DFT (r2SCAN) predicts that GaCu₂BS₄ (I-4) (T = 300 K) has a percentage ratio of third-order to harmonic forces under classical thermal sampling of 17, a percentage contribution of four-phonon processes to the scattering of heat-carrying phonons of 9 and a Wigner coherence term as a percentage of total κL of 2.
SevenNet-0 (machine-learned potential) gives ScCeSi (I4/mmm) (-2% equibiaxial strain in (001)) a volume of 23 Å3/atom. When unstrained ScCeSi (I4/mmm) is measured, the volume is 24.26 Å³/atom (diffraction).